DFT results

compound & space group & system & method & remark & result & expt. \\
\hline
Ti$_{3}$B$_{4}$ & Immm & at 300 K & DFT-r2SCAN & metallic, and in good metals electrons carry most of the heat; the lattice part leaves out scattering by electrons, so may be too high & electronic thermal conductivity LσT at room temperature (Wiedemann–Franz) 56 W/(m·K); κ$_{L}$ along a 110 W/(m·K); lattice contribution to the b-axis thermal conductivity 96 W/(m·K); c-axis phonon thermal conductivity k$_{ph}$ 76 W/(m·K) & - \\
HfTaNb & I4mm & - & DFT-r2SCAN & metallic, and in good metals electrons carry most of the heat & electronic thermal conductivity LσT at room temperature (Wiedemann–Franz) 17 W/(m·K); bulk-to-shear modulus ratio 3.05; longitudinal acoustic velocity 4.02 km/s; transverse sound velocity 1.92 km/s; average sound velocity 2.16 km/s; T$_{Debye}$ 239 K; lower limit of lattice thermal conductivity 0.60 W/(m·K) & HfTaNb (alloy, Im-3m): Debye temperature 189 K (calorimetric, relaxation calorimetry) \\
BaRuIrGe$_{2}$ & I-4m2 & - & DFT-r2SCAN & metallic, and in good metals electrons carry most of the heat & electronic thermal conductivity LσT at room temperature (Wiedemann–Franz) 30 W/(m·K); bulk-to-shear modulus ratio 1.41; longitudinal acoustic velocity 4.00 km/s; transverse sound velocity 2.42 km/s; average sound velocity 2.67 km/s; T$_{Debye}$ 288 K; lower limit of lattice thermal conductivity 0.65 W/(m·K) & - \\
Hf$_{4}$GaAsN$_{2}$ & P-6m2 & - & DFT-r2SCAN & metallic, and in good metals electrons carry most of the heat & electronic thermal conductivity LσT at room temperature (Wiedemann–Franz) 16 W/(m·K); bulk-to-shear modulus ratio 1.61; longitudinal acoustic velocity 5.17 km/s; transverse sound velocity 3.01 km/s; average sound velocity 3.34 km/s; T$_{Debye}$ 400 K; lower limit of lattice thermal conductivity 1.0 W/(m·K) & - \\